Task: estimate the DFT-r2SCAN result for Sc5Mg2Ag2Zn (space group P4/mbm).
Answer: energy above the hull (EAH) 88 meV/atom, cohesive energy Ec 3.20 eV atom⁻¹, density of states at the Fermi level 0.81 per eV per atom, unrenormalised electronic heat capacity coefficient 19.0 mJ/(mol K²) and density 4.16 g/cm^3

Q: What does DFT-r2SCAN give for the Fe-Ni-Ir compound Fe5NiIr4 (space group P4/mmm)?
A: The energy above the hull (EAH) is 32 meV/atom, the cohesive energy Ec is 5.80 eV atom⁻¹, the density of states at the Fermi level is 0.37 per eV per atom, the unrenormalised electronic heat capacity coefficient is 8.8 mJ/(mol K²), the density is 14.14 g/cm^3 and the ΔEf with SOC is -0.148 eV atom⁻¹.

Task: estimate the PBEsol+DMFT result for nickel platinum selenide (NiPt2Se6) (space group R-3).
Answer: electronic heat capacity coefficient 12.384 mJ/(mol K²)

Task: estimate the DFT-r2SCAN result for the La-Ag-Au compound La2AgAu (space group Pmc21).
Answer: energy above the hull (EAH) 0.0 meV/atom, cohesive energy Ec 4.12 eV atom⁻¹, density of states at the Fermi level 0.62 per eV per atom, unrenormalised electronic heat capacity coefficient 5.80 mJ/(mol K²), density 8.61 g/cm^3 and ΔEf with SOC -0.602 eV atom⁻¹

Task: estimate the DFT-r2SCAN result for stoichiometric AuAl2.
Answer: (V_compound − V_elements)/V_elements 9.94 %, formation enthalpy -139.8 kJ/mol, E_hull (compound itself excluded from the hull) -63 kJ/mol, elastic modulus 121 GPa, B 119 GPa and G 46 GPa

Task: estimate the DFT-r2SCAN result for O5SSn2 (space group P-421c).
Answer: constant-volume heat capacity (Cv, 50 K) 45.6 J/(mol K), constant-volume heat capacity (Cv, 100 K) 81.6 J/(mol K), constant-volume heat capacity (Cv, 200 K) 120.8 J/(mol K), constant-volume heat capacity (Cv, 298 K) 144.0 J/(mol K), constant-volume heat capacity (Cv, 600 K) 178.4 J/(mol K) and constant-volume heat capacity (Cv, 1000 K) 190.4 J/(mol K)

Task: estimate the r2SCAN+rVV10 result for Sr6IrZn (space group C2/m).
Answer: energy above the hull (EAH) 71 meV/atom, cohesive energy Ec 2.71 eV atom⁻¹, density of states at the Fermi level 0.70 per eV per atom, unrenormalised electronic heat capacity coefficient 13.28 mJ/(mol K²), density 3.69 g/cm^3 and ΔEf with SOC -0.072 eV atom⁻¹

Q: What does harmonic phonons (r2SCAN+U, with PBEsol+U's Born charges) give for strontium manganese oxide (Sr7Mn4O13) (space group P21/c)?
A: The S_vib (298 K, r2SCAN+U) is 557 J/(mol K), the harmonic isochoric heat capacity at 298 K from r2SCAN with a Hubbard U correction is 492 J/(mol K), the minimum phonon frequency over cell-doubling q-points calculated with r2SCAN+U (negative values indicate imaginary modes) is 46 cm-1, the ratio of upper to lower edge of the lowest phonon band gap (r2SCAN+U, 1 if no gap) is 1.04, the highest Γ-point phonon frequency without LO-TO splitting (r2SCAN+U) is 754 cm-1 and the frequency of the most unstable phonon mode from r²SCAN+U (negative, or 0 if all modes are stable) is 0 cm-1.

Q: What does DFT-r2SCAN give for O10Si3SrY2 (space group P-1)?
A: The entropy of lattice vibrations at 50 K is 16 J/(mol K), the entropy of lattice vibrations at 100 K is 67 J/(mol K), the entropy of lattice vibrations at 200 K is 179 J/(mol K), the entropy of lattice vibrations at 298 K is 277 J/(mol K), the entropy of lattice vibrations at 600 K is 498 J/(mol K) and the entropy of lattice vibrations at 1000 K is 686 J/(mol K).

Task: estimate the r2SCAN+rVV10 result for potassium telluride (K5Te3) (space group I4/m).
Answer: constant-volume heat capacity (Cv, 50 K) 116.8 J/(mol K), constant-volume heat capacity (Cv, 100 K) 170.4 J/(mol K), constant-volume heat capacity (Cv, 200 K) 191.2 J/(mol K), constant-volume heat capacity (Cv, 298 K) 196.0 J/(mol K), constant-volume heat capacity (Cv, 600 K) 198.4 J/(mol K) and constant-volume heat capacity (Cv, 1000 K) 199.2 J/(mol K)

Task: estimate the DFT-r2SCAN result for La3Co3Al (space group Cmcm).
Answer: energy above the hull (EAH) 89 meV/atom, cohesive energy Ec 4.33 eV atom⁻¹, density of states at the Fermi level 0.64 per eV per atom, unrenormalised electronic heat capacity coefficient 10.57 mJ/(mol K²) and density 6.67 g/cm^3

Q: What does PBEsol+DMFT give for Ta3MnFe2 (space group P4/mmm)?
A: The electronic heat capacity coefficient is 37.488 mJ/(mol K²).

Q: What does PBEsol+DMFT give for a (001) film of Ni3Bi2Te2 (about 12 Å thick (on the ordered crystal's own axes))?
A: The electronic heat capacity coefficient is 12.775 mJ/(mol K²).

Q: What does DFT-r2SCAN give for azurite (Cu3(CO3)2(OH)2)?
A: The entropy of lattice vibrations at 50 K is 20 J/(mol K), the entropy of lattice vibrations at 100 K is 64 J/(mol K), the entropy of lattice vibrations at 200 K is 159 J/(mol K), the entropy of lattice vibrations at 298 K is 237 J/(mol K), the entropy of lattice vibrations at 600 K is 422 J/(mol K) and the entropy of lattice vibrations at 1000 K is 584 J/(mol K).
When Cu3(CO3)2(OH)2 (P21/c) is measured, the standard entropy is 254.4 J/(mol K) (298.15 K, evaluated compilation).

Q: What does DFT-r2SCAN give for sodium neptunium tantalum nitride (Na4Np3TaN8) (space group R-3m)?
A: The cohesive energy Ec is 5.09 eV atom⁻¹, the density of states at the Fermi level is 0.13 per eV per atom, the unrenormalised electronic heat capacity coefficient is 5.0 mJ/(mol K²), the density is 8.15 g/cm^3 and the ΔEf with SOC is -1.135 eV atom⁻¹.

Task: estimate the r2SCAN+rVV10 result for the Ca-In-Bi compound CaIn2Bi2 (space group P63/mmc).
Answer: energy above the hull (EAH) 3 meV/atom, cohesive energy Ec 2.94 eV atom⁻¹, density of states at the Fermi level 0.05 per eV per atom, unrenormalised electronic heat capacity coefficient 0.60 mJ/(mol K²), density 6.77 g/cm^3 and ΔEf with SOC -0.402 eV atom⁻¹

Q: What does PBEsol+DMFT give for a (10-10)-oriented surface of hafnium titanium germanide (HfTiGe) (space group P-62m) (6.1 Å film)?
A: The electronic heat capacity coefficient is 16.029 mJ/(mol K²).

Q: What does PBEsol+DMFT give for the Rh-Cd compound RhCd2 (space group P4/mmm)?
A: The electronic heat capacity coefficient is 2.319 mJ/(mol K²).

Q: What does DFT-r2SCAN give for NiRh2Zn3 (space group P-3m1)?
A: The energy above the hull (EAH) is 0.0 meV/atom, the cohesive energy Ec is 3.72 eV atom⁻¹, the density of states at the Fermi level is 0.40 per eV per atom, the unrenormalised electronic heat capacity coefficient is 5.70 mJ/(mol K²) and the density is 9.98 g/cm^3.

Q: What does DFT-r2SCAN give for GdPt (space group Pnma)?
A: The energy above the hull (EAH) is 0.0 meV/atom, the cohesive energy Ec is 6.13 eV atom⁻¹, the density of states at the Fermi level is 0.53 per eV per atom, the unrenormalised electronic heat capacity coefficient is 2.50 mJ/(mol K²), the density is 12.94 g/cm^3 and the ΔEf with SOC is -1.246 eV atom⁻¹.
In the lab, it shows a formation enthalpy of -218.6 kJ/mol, or -1.133 eV/atom (powder, direct synthesis calorimetry).

Q: What does DFT-r2SCAN give for RhPd3Sn2 (space group Pmc21)?
A: The energy above the hull (EAH) is 2 meV/atom, the cohesive energy Ec is 4.54 eV atom⁻¹, the density of states at the Fermi level is 0.25 per eV per atom, the unrenormalised electronic heat capacity coefficient is 3.60 mJ/(mol K²), the density is 11.03 g/cm^3 and the ΔEf with SOC is -0.487 eV atom⁻¹.

Task: estimate the DFT-r2SCAN result for rubidium gadolinium fluoride (Rb2GdF6) (space group P-62m).
Answer: energy above the hull (EAH) 55 meV/atom, cohesive energy Ec 4.46 eV atom⁻¹, density of states at the Fermi level 1.00 per eV per atom, unrenormalised electronic heat capacity coefficient 21.33 mJ/(mol K²) and density 4.86 g/cm^3

Q: What does DFT-r2SCAN give for Ca2Ag3Sn2 (space group C2/m)?
A: The energy above the hull (EAH) is 84 meV/atom, the cohesive energy Ec is 3.16 eV atom⁻¹, the density of states at the Fermi level is 0.25 per eV per atom, the unrenormalised electronic heat capacity coefficient is 4.06 mJ/(mol K²), the density is 6.34 g/cm^3 and the ΔEf with SOC is -0.401 eV atom⁻¹.

Task: estimate the r2SCAN+rVV10 result for Cl9Cs5Nb2S4 (space group Immm).
Answer: constant-volume heat capacity (Cv, 50 K) 192 J/(mol K), constant-volume heat capacity (Cv, 100 K) 330 J/(mol K), constant-volume heat capacity (Cv, 200 K) 432 J/(mol K), constant-volume heat capacity (Cv, 298 K) 464 J/(mol K), constant-volume heat capacity (Cv, 600 K) 490 J/(mol K) and constant-volume heat capacity (Cv, 1000 K) 496 J/(mol K)

Task: estimate the DFT-r2SCAN result for Sr5Pd2Au (space group I4/mcm).
Answer: energy above the hull (EAH) 10 meV/atom, cohesive energy Ec 3.12 eV atom⁻¹, density of states at the Fermi level 0.68 per eV per atom, unrenormalised electronic heat capacity coefficient 12.72 mJ/(mol K²), density 5.51 g/cm^3 and ΔEf with SOC -0.548 eV atom⁻¹

Task: estimate the DFT-r2SCAN result for the V-Rh-Zn compound V6Rh12Zn (space group R-3).
Answer: energy above the hull (EAH) 86 meV/atom, cohesive energy Ec 5.35 eV atom⁻¹, density of states at the Fermi level 0.82 per eV per atom, unrenormalised electronic heat capacity coefficient 36.5 mJ/(mol K²) and density 10.34 g/cm^3

Task: estimate the DFT-r2SCAN result for cerium silver silicide (CeAg2Si2) (space group I4/mmm).
Answer: energy above the hull (EAH) 0.0 meV/atom, cohesive energy Ec 4.26 eV atom⁻¹, density of states at the Fermi level 0.28 per eV per atom, unrenormalised electronic heat capacity coefficient 3.35 mJ/(mol K²) and density 7.10 g/cm^3

Task: estimate the DFT-r2SCAN result for yttrium palladium silicide (Y2PdSi2) (space group P4/mbm).
Answer: energy above the hull (EAH) 79 meV/atom, cohesive energy Ec 5.25 eV atom⁻¹, density of states at the Fermi level 0.59 per eV per atom, unrenormalised electronic heat capacity coefficient 6.95 mJ/(mol K²) and density 5.76 g/cm^3

Q: What does DFT-r2SCAN give for BaGe2P2 (space group P42mc)?
A: The entropy of lattice vibrations at 50 K is 21.5 J/(mol K), the entropy of lattice vibrations at 100 K is 59.5 J/(mol K), the entropy of lattice vibrations at 200 K is 122.0 J/(mol K), the entropy of lattice vibrations at 298 K is 165.5 J/(mol K), the entropy of lattice vibrations at 600 K is 249.0 J/(mol K) and the entropy of lattice vibrations at 1000 K is 311.5 J/(mol K).

Task: estimate the DFT-r2SCAN result for osmium aluminum silicide (Os3AlSi2) (space group P4/mmm).
Answer: energy above the hull (EAH) 0.0 meV/atom, cohesive energy Ec 6.65 eV atom⁻¹, density of states at the Fermi level 0.36 per eV per atom, unrenormalised electronic heat capacity coefficient 5.04 mJ/(mol K²), density 14.05 g/cm^3 and ΔEf with SOC -0.403 eV atom⁻¹

Q: What does DFT-r2SCAN give for CrCuKSSe2 (space group P21/m)?
A: The energy above the hull (EAH) is 18 meV/atom, the cohesive energy Ec is 3.58 eV atom⁻¹, the density of states at the Fermi level is 0.28 per eV per atom, the unrenormalised electronic heat capacity coefficient is 3.90 mJ/(mol K²) and the density is 4.34 g/cm^3.

Q: What does PBEsol+DMFT give for Co2Ru2GeSi (space group P4mm) (on the lattice of Co2Ni2GeSi)?
A: The electronic heat capacity coefficient is 24.300 mJ/(mol K²).